DFT results

## KMgVBr6 (space group C2/c)
r²SCAN+U+rVV10 results
site moments (V): 1.85 μB

## AgGaxAl1−xO2 (x = 0.9) (space group R-3m), substitutionally disordered alloy
hybrid DFT (HSE06) results
calculated band gap with spin-orbit coupling: 2.10 eV
calculated gap bowing: -0.08 eV

## CaAgZn11 (space group C2/m)
DFT (r2SCAN) results
nearest neighbours (Zn–Zn): 2.55 Å
nearest neighbours (Ag–Zn): 2.58 Å
nearest neighbours (Ca–Zn): 3.17 Å

## Sr4As2O (space group I4/mmm)
r²SCAN and r²SCAN+rVV10 results
electronic permittivity: 6.71
ionic permittivity: 24.0
refractive index: 2.59
birefringence: 0.091
reflectance below the gap: 0.196
electronic polarisability: 29.7 Å³ per formula unit

## Ag4TiS4 (space group I-42m)
DFT (r2SCAN) results
largest electrons' part of the Pockels coefficient: 4.67 pm/V

## Ba2Cr2OSe2F2 (space group I4/mmm)
DFT (r2SCAN) results
interband ε2 (3 eV): 1.8
interband ε2 (5 eV): 6.0

## TlMo3Te3 (space group P63/m), p-type conduction
r²SCAN+SOC results
remark: The undoped crystal's own electrons and holes change the coefficient by 10 μV/K or more up to 10²⁰ per cm³ at 300 K, up to 10²⁰ at 600 K and up to 10²⁰ at 900 K, and the second set's often at heavier doping and lower temperature too. Those values, of which some even have their sign reversed, hang on the overlap, and on giving electrons and holes the same relaxation time. r2SCAN can close a real gap. HSE06 gives these bands no gap
Seebeck coefficient at 300 K (doping 1e+18 per cm³): 27 μV/K
Seebeck coefficient at 300 K (doping 1e+19 per cm³): 27 μV/K
Seebeck coefficient at 300 K (doping 1e+20 per cm³): 6 μV/K
Seebeck coefficient at 300 K (doping 1e+21 per cm³): -16 μV/K

## PtZn2Ge (space group P63/mmc)
DFT (r2SCAN) results
elastic constant (C11): 191 GPa
elastic constant (C12): 167 GPa
elastic constant (C13): 53.3 GPa
elastic constant (C33): 247 GPa
elastic constant (C44): 25.5 GPa

## CdPb2Sn2Te5 (space group Imm2), on the lattice of MgPb2Sn2Te5
SevenNet-l3i5 (machine-learned potential) results
lowest optical phonon at the zone centre (negative if imaginary): -31.58 cm⁻¹

## BaPdZn (space group P-6m2)
DFT (r2SCAN) results
remark: metallic, and in good metals electrons carry most of the heat
bulk over shear modulus: 2.54
longitudinal sound speed: 3.37 km/s
transverse sound speed: 1.71 km/s
mean sound speed: 1.92 km/s
Debye temperature: 191 K
minimum lattice thermal conductivity: 0.42 W/(m K)

## Ba3CrN4 (space group Pbca)
DFT (r2SCAN) results
electron mass (along a): 0.77 m_e
electron mass (along c): 0.91 m_e
electron mass (along b): 3.8 m_e

## CuAl3As2Se2 (space group P-4m2)
DFT (r2SCAN) results
static permittivity: 9.6

## YMgInGe2 (space group P3m1)
DFT (r2SCAN) results
mean Bader basin volume (Y): 16.9 Å³
mean Bader basin volume (Mg): 6.9 Å³
mean Bader basin volume (In): 25.5 Å³
mean Bader basin volume (Ge): 33.8 Å³

## Ta2IrS6 (space group C2/m)
r²SCAN+rVV10 results
absorption of a small sphere in water (400 to 700 nm): 6.0 μm²/μm³
absorption of a small sphere in water (700 to 1350 nm): 4.5 μm²/μm³

## KSbS2 (space group C2/c), at 300 K
r²SCAN+rVV10 results
lattice thermal conductivity (a): 1.9 W/(m K)
lattice thermal conductivity (b): 1.3 W/(m K)
lattice thermal conductivity (c): 2.3 W/(m K)
experiment: thermal conductivity 1.58 W/(m K) (300 K)

## BaPbSnBr6 (space group P42nm)
r²SCAN+rVV10 results
mean Bader basin volume (Ba): 28.7 Å³
mean Bader basin volume (Pb): 25.6 Å³
mean Bader basin volume (Sn): 23.6 Å³
mean Bader basin volume (Br): 43.6 Å³

## Mg2ScNi9 (space group R-3m), -1% biaxial strain in the (0001) plane
DFT (r2SCAN) results
net moment: 0.23 μB/atom

## CrSb(SeO3)4 (space group P21/c)
r²SCAN+U results
elastic constant (C46): -3.4 GPa

## Li3BaFeN3 (space group R-3)
DFT (r2SCAN) results
quadrupole coupling size (N): 0.827 MHz
highest NQR line (N): 0.662 MHz

## Sc3Ti5N8 (0001) (space group R-3m), Sc3Ti-terminated, with 4 N beneath and, on the other side, terminated by 4 N, with 4 Ti beneath
DFT (r2SCAN) results
mean surface energy: 3.59 J/m²
mean tensile surface stress averaged over directions: -2.1 N/m

## C17H13CoN2Se2 (space group P-1)
r²SCAN+rVV10 results
mean Bader basin volume (N): 16.0 Å³
mean Bader basin volume (H): 6.3 Å³
mean Bader basin volume (Co): 10.5 Å³
mean Bader basin volume (C): 10.5 Å³
mean Bader basin volume (Se): 29.0 Å³

## 4H-zinc sulfide (space group P63mc), -2% uniaxial strain along [11-20]
Stillinger-Weber (force field) results
volume: 19.7 Å³/atom
experiment: unstrained ZnS (4-layer polytype, P63mc): volume 19.81 Å³/atom (diffraction)

## Ba5Cd2Sb4O2 (space group C2/m), p-type conduction
HSE06+SOC results
Seebeck coefficient at 900 K (doping 1e+18 per cm³): -106 μV/K
Seebeck coefficient at 900 K (doping 1e+19 per cm³): 59 μV/K
Seebeck coefficient at 900 K (doping 1e+20 per cm³): 205 μV/K
Seebeck coefficient at 900 K (doping 1e+21 per cm³): 78 μV/K

## ThCo2Ge2 (space group I4/mmm)
DFT (r2SCAN) results
volume: 16.7 Å³/atom

## In3Ga2P3Sb2 (space group R3m), +3% uniaxial strain along [1-100], other dimensions held
DFT (r2SCAN) results
remark: without LO-TO splitting
top optical phonon: 346 cm-1

## K6AmO6 (space group R-3)
DFT (r2SCAN) results
other spins edge below the valence band top: 0.99 eV
other spins edge above the conduction band bottom: 1.55 eV

## Ir2NiSn (space group P4/mmm)
MACE-MPA-0 (machine-learned potential) results
lowest optical phonon at the zone centre (negative if imaginary): 76.43 cm⁻¹

## scandium aluminate (space group P21/c)
DFT (r2SCAN) results
net moment: 0.00 μB/atom

## NaBa2AgO4 (space group P4/mmm)
DFT (r2SCAN) results
rms displacement at 298 K (Na, c): 0.136 Å
rms displacement at 298 K (Na, perpendicular to c): 0.089 Å
rms displacement at 298 K (Ag, c): 0.085 Å
rms displacement at 298 K (Ag, perpendicular to c): 0.064 Å
rms displacement at 298 K (Ba, c): 0.086 Å
rms displacement at 298 K (Ba, perpendicular to c): 0.085 Å

## Zr3PtCu2Al3 (space group P-62m)
DFT (r2SCAN) results
states at Fermi level with spin-orbit coupling: 0.42 per eV per atom
cohesive energy with spin-orbit coupling: 5.21 eV/atom

## La3Rh (space group Cmcm)
DFT (r2SCAN) results
field gradient Vzz (Rh): 8.80 ×10²¹ V/m²
field gradient's asymmetry (Rh): 0.38

## FeTe6O13 (space group R-3)
r²SCAN+U results
density: 5.88 g/cm³
energy above competing phases: 2 meV/atom